Calculated properties

ferroelectric lithium metaniobate (space group R3c), indium at the lithium position; DD-RSH-CAM (remark: further charges may be stable); PL band width W(300 K) for hole capture by the +1 state 0.66 eV
Sm-Ga compound Sm5Ga3 (space group I4/mcm); r2SCAN meta-GGA; V/N 27.2 Å^3/atom; vs experimental value: Sm5Ga3 (P4/ncc): volume 26.99 Å³/atom (293 K, diffraction)
Pt2InSi2 (platinum indium silicide) (space group C2/m); r2SCAN meta-GGA (remark: metallic, and in good metals electrons carry most of the heat); B/G ratio 2.61; speed of longitudinal sound waves 4.54 km s⁻¹; S-wave velocity V_S 2.28 km s⁻¹; average elastic wave velocity v_m 2.56 km s⁻¹; Debye characteristic temperature 296 K; minimal lattice thermal conductivity (k_min) 0.76 W/(m·K)
CaZnSiO4·H2O (space group Cc); r2SCAN meta-GGA; energy above the ground-state hull 0.0 meV atom⁻¹; cohesive energy per atom 5.00 eV atom⁻¹; D_calc 3.35 g/cm³; vs experimental value: density 3.33 g/cm³ (clinohedrite, measured specific gravity)
1T-hafnium(IV) selenide, sheared by +3.38% between the [11-20] and [1-100] axes; HSE06+D3; calculated direct gap E_g,dir 1.968 eV; strain energy per atom 4.111 meV atom⁻¹; shear stress 1.658 GPa; vs experimental value: unstrained HfSe2 (1T, P-3m1): smallest direct gap 2.02 eV (reflectivity)
TiCu2 (space group Cmcm); r2SCAN meta-GGA; incompressibility 151 GPa
In2UMoO8 (indium uranium molybdenum oxide) (space group Cmmm); r2SCAN+U shifted to the HSE06 gap; n(0) 2.25; ε_∞ 5.05; RI at 589 nm 2.33; long-wavelength birefringence 0.291; optical birefringence at 589 nm 0.390; energy at which direct absorption first reaches 1 per micrometre 1.43 eV
LaLuCu2O2Se2 (space group P4mm); r2SCAN meta-GGA; V/N 17.0 Å^3/atom